Within r2SCAN+rVV10, Ag5Si2Te7 [C2] is found to have a volume of 29.8 Å³ per atom.
Within r2SCAN+rVV10, Y3RuSe [P21/m, No. 11] is found to have a volume of 26.0 Å³ per atom.
Within r²SCAN, LaYTi2S6 [P21/m, No. 11] is found to have a volume of 20.9 Å³ per atom.
La2FeNiO6 [R-3, No. 148] was studied in PET-OMat-S (machine-learned potential), where its volume equals 12.1 Å³ per atom.
LaYTa2O8 [I-4, No. 82] was studied in r²SCAN, where its volume equals 13.2 Å³ per atom.
Within r²SCAN, ZnO [F-43m] (+0.8% biaxial strain in the (110) plane) is found to have a volume of 12.0 Å³ per atom. In the lab, unstrained ZnO (P63mc) shows a volume of 11.90 Å³/atom (293 K, diffraction).
Within r²SCAN, Ti5PdPt2 [P-4m2] is found to have a volume of 15.6 Å³ per atom.
AuSn2Sb [R3m, No. 160] was studied in r²SCAN, where its volume equals 26.5 Å³ per atom.
Na2InGaTe4 [I-42m, No. 121] was studied in r2SCAN+rVV10, where its volume equals 29.7 Å³ per atom.
Within SG4, orthorhombic barium silicide (+1.6% biaxial strain in the (010) plane) is found to have a volume of 28.0 Å³ per atom. As measured, unstrained BaSi2 (Pnma) has a volume of 29.03 Å³/atom (diffraction).
IrZn2Sb [P21] was studied in r2SCAN+rVV10, where its volume equals 17.1 Å³ per atom.
ZrMo2O8 (zirconium(IV) molybdate) [P-3m1, No. 164] (at 3 GPa) was studied in SCAN+rVV10, where its volume equals 12.9 Å³ per atom. Measurements on ZrMo2O8 (C2/c) at ambient pressure find a volume of 13.00 Å³/atom (diffraction).
Ta3Pd2 [I4/mmm] (+1.5% biaxial strain in the (100) plane) was studied in PBEsol, where its volume equals 16.5 Å³ per atom.
MgSn2ZnTe4 [P2/m, No. 10] was studied in WC, where its volume equals 27.9 Å³ per atom.
Cr23C6 [Fm-3m, No. 225] was studied in r²SCAN, where its volume equals 10.6 Å³ per atom. When Cr23C6 (Fm-3m) is measured, the volume is 10.41 Å³/atom (diffraction).
Ga3AlP2As2 [P3m1] was studied in PBEsol, where its volume equals 21.4 Å³ per atom.
ScZrAu6 [P4/mmm, No. 123] was studied in r2SCAN+SOC, where its volume equals 18.4 Å³ per atom.
Within r²SCAN, BaPtIn5 [P4/mmm, No. 123] is found to have a volume of 26.3 Å³ per atom.
Within r2SCAN+rVV10, InGeTe2 [R-3m, No. 166] is found to have a volume of 27.8 Å³ per atom.
RbMn(SO4)2 [C2/m] was studied in r2SCAN+U, where its volume equals 14.8 Å³ per atom.
Within r²SCAN, HfTa4WAs6 [P3m1, No. 156] is found to have a volume of 17.5 Å³ per atom.
BaRhCu2 [R-3m, No. 166] was studied in r²SCAN, where its volume equals 21.6 Å³ per atom.
Within HSE12s, IrCu15 [P-6m2, No. 187] is found to have a volume of 12.3 Å³ per atom.
Pb2CdI6 [P-31m, No. 162] (at 6 GPa) was studied in CHGNet 0.3.0+D3(BJ) (machine-learned potential) (remark: doubtful: it relaxed to a cell whose proportions differ from the given one's by over 8%), where its volume equals 32.6 Å³ per atom.
Within r²SCAN, Li2Sn(OH)6 (lithium hexahydroxostannate) [P21/c, No. 14] is found to have a volume of 8.5 Å³ per atom.
Within r2SCAN+D3(BJ), MgGeP2O8 [C2/m, No. 12] (+2% uniaxial strain along [001]) is found to have a volume of 10.5 Å³ per atom.
Nb5Ge3 [P63/mcm, No. 193] was studied in r²SCAN, where its volume equals 16.9 Å³ per atom.
La4RuZn3 [Pmm2, No. 25] was studied in HSE06, where its volume equals 26.8 Å³ per atom.
Ge4Si [I4/mmm, No. 139] was studied in LDA, where its volume equals 17.9 Å³ per atom.
wolframite nickel tungsten oxide (-1.5% biaxial strain in the (100) plane) was studied in HSE06 (remark: not the ground state), where its volume equals 10.5 Å³ per atom. Measurements on unstrained NiWO4 (P2/c) find a volume of 10.65 Å³/atom (diffraction).
Sr4Ag [Fdd2] was studied in r²SCAN, where its volume equals 49.6 Å³ per atom.
Within r²SCAN, KNaCrO4 [P3m1] is found to have a volume of 15.1 Å³ per atom.